Calculated properties

| compound | symmetry | system | method | remark | result | lab value |
|---|---|---|---|---|---|---|
| monoclinic Au8Zn3 | C2/m, No. 12 | - | DFT (r2SCAN) | - | mean imaginary part of the interband dielectric function from 800 to 2500 nm 34 | - |
| rhombohedral Li4P2Sr | R-3m, No. 166 | - | DFT (r2SCAN) | - | formation energy from the elements -0.96 eV atom⁻¹ | - |
| orthorhombic Ag4Sc2Zn5 | Fmmm, No. 69 | - | DFT (r2SCAN) | - | orbital-resolved DOS at E_F for Sc 3d (eV⁻¹ per Sc atom) 1.51; orbital-resolved DOS at E_F for Ag 4d (eV⁻¹ per Ag atom) 0.038; orbital-resolved DOS at E_F for Zn 3d (eV⁻¹ per Zn atom) 0.010 | - |
| RbCoCl3 | P63/mmc | - | r2SCAN+U+rVV10 shifted to the HSE06 gap | - | index of refraction at 589 nm for light polarized perpendicular to the c-axis 1.75; refractive index n_c at 589 nm 1.78 | refractive index = 1.668 (at 589 nm, in the basal plane, grain immersion in white light), refractive index = 1.74 (at 589 nm, along c, grain immersion in white light) |
| rutile-type zirconium dioxide | - | biaxial ε_∥ = +3%, (001) plane | rigid-ion Morse (force field) | - | elastic strain energy 30.53 meV atom⁻¹; mean in-plane stress σ_∥ (positive = tensile) 12.33 GPa | - |
| monoclinic C4H12AlLi | P21/c, No. 14 | - | r2SCAN+rVV10 | - | m_h at 7° to [100] 19 mₑ; hole effective mass along b 23 mₑ; valence-band hole effective mass at an angle of 7° to the reciprocal axis c* 26 mₑ | - |
| orthorhombic GaLa3Rh3 | Cmcm, No. 63 | - | DFT (r2SCAN) | - | volume-specific absorption cross-section σ_abs/V of a small sphere in H₂O (400–700 nm) 14 μm²/μm³; volume-specific absorption cross-section σ_abs/V of a small sphere in H₂O (700–1350 nm) 5.7 μm²/μm³ | - |
| Pb2CaB6O12 | R-3 | - | MACE-MPA-0 (machine-learned potential) | without LO-TO splitting | top zone-centre optical mode 1431 cm-1 | - |
| monoclinic In4SSe2Te | Cm, No. 8 | biaxial ε_∥ = -3%, (100) plane | r2SCAN+D3(BJ) | - | softest optical mode frequency at q = 0 (negative if unstable) 39.67 cm-1 | - |
| Rb2CO3 | P21/c | electrons | HSE06 with spin–orbit coupling | - | maximum S²σ/τ at room temperature 3.1 ×10¹⁰ W/(m K² s); maximum S²σ/τ at 600 K 8.8 ×10¹⁰ W/(m K² s); maximum S²σ/τ at 900 K 16 ×10¹⁰ W/(m K² s) | - |
| KRbPdH2 | Cmcm | - | DFT (PBEsol) | - | B_0 17 GPa | - |
| trigonal Ca2Ga2O2Se3 | P-3m1, No. 164 | - | r2SCAN+rVV10 shifted to the HSE06 gap | - | theoretical absorption onset energy minus bandgap 2.31 eV; direct optical absorption onset E_onset at 10 μm⁻¹ 3.87 eV; α_dir(589 nm) 0.32 per μm; η_max of an ideal 0.5 μm thick solar cell (direct transitions only) 4.4 % | - |
| monoclinic C14H24Ge2 | C2/m, No. 12 | - | HSE06+D3 | - | smallest first-neighbour distance of hydrogen 1.083 Å; longest H–neighbour distance in the first coordination sphere 1.091 Å | - |
| rhombohedral Ga2Ni3 | R-3m, No. 166 | - | DFT (r2SCAN) | - | orbital-resolved DOS at E_F for Ni 3d (eV⁻¹ per Ni atom) 0.42; orbital-resolved DOS at E_F for Ga 4s (eV⁻¹ per Ga atom) 0.039; orbital-resolved DOS at E_F for Ga 4p (eV⁻¹ per Ga atom) 0.17 | - |
| KAlVCl6 | P-31c | - | r2SCAN+U+rVV10 | - | net spin moment 0.00 Bohr magnetons per atom | - |
| TiCoNi2 | P4/mmm | - | PBEsol+DMFT | - | largest long-lived d-shell local moment in the paramagnetic state 0.308 μB; maximum equal-time d-shell moment 1.614 μB | - |
| TaNi3(001)/potassium telluride (111) junction | - | - | r2SCAN+rVV10 | this method failed a lab check: work of separation | work of separation per unit area 0.836 J/m² | - |
| vacancy-ordered double perovskite rubidium hexabromotitanate(IV) | - | hole-type charge carriers | HSE06 with spin–orbit coupling | - | maximum S²σ/τ at room temperature 20 ×10¹⁰ W/(m K² s); maximum S²σ/τ at 600 K 47 ×10¹⁰ W/(m K² s); maximum S²σ/τ at 900 K 63 ×10¹⁰ W/(m K² s) | - |
| tetragonal CSi11 | P-4m2, No. 115 | - | DFT (r2SCAN) | - | atomic volume 18.3 Å^3/atom | - |
| tetragonal CaKO2Rb | I4mm, No. 107 | - | DFT (LDA) | - | softest optical mode frequency at q = 0 (negative if unstable) -180.9 cm-1 | - |
| Ca2AuP | Fm-3m | - | DFT (r2SCAN) | - | B_0 59 GPa | - |
| monoclinic Ru3Y5 | C2/m, No. 12 | 99Ru Mössbauer spectroscopy | DFT (r2SCAN) | - | ⟨δ⟩ relative to Ru metal 0.16 mm/s | - |
| AgIn2PSe2 | I-4m2 | Sm on Ag's site | r2SCAN+rVV10 with HSE06 band edges | further charges may be stable; 4f levels left out | ε(+2/+1) − E_v 0.82 eV; E_c − ε(+2/+1) 0.04 eV; ε(+1/0) − E_v 0.85 eV; E_c − ε(+1/0) 0.01 eV | - |
| hexagonal C2GeSi | P-6m2, No. 187 | - | TASK | - | theoretical band gap 2.27 eV | - |
| triclinic C11H19NO4 | P1, No. 1 | - | r2SCAN+rVV10 | - | theoretical band gap 5.03 eV | - |
| pyrochlore holmium stannate | - | - | hybrid DFT (HSE06) | 4f levels left out | theoretical band gap 4.52 eV | - |
| hexagonal aluminum monoselenide | P63/mmc, No. 194 | temperature: 600 K | r2SCAN+rVV10 | - | v_median of heat carriers along the axis of largest κ 2.1 km/s; median relaxation time τ of the heat carriers in the direction of maximum thermal conductivity 17 ps | - |
| Ba5PN5 | C2/m | - | DFT (r2SCAN) | - | net spin moment 0.00 Bohr magnetons per atom | - |
| orthorhombic aluminum oxide | Cmc21, No. 36 | - | DFT (r2SCAN) | - | ΔE(VB1–VB2) 0.00 eV | - |
| 2D heterostructure CaFI/gallium(II) sulfide | - | - | r2SCAN+rVV10 | - | areal binding energy 10.5 meV Å⁻²; interlayer separation 3.80 Å; interface dipole potential step -0.0231 eV | - |
| Cd2ZnSe3 | Imm2 | electrons | HSE06 with spin–orbit coupling | - | maximum S²σ/τ at room temperature 1.4 ×10¹⁰ W/(m K² s); maximum S²σ/τ at 600 K 3.7 ×10¹⁰ W/(m K² s); maximum S²σ/τ at 900 K 6.8 ×10¹⁰ W/(m K² s) | - |
| PdHfF6 | R-3 | - | DFT (r2SCAN) | - | net spin moment 0.00 Bohr magnetons per atom | - |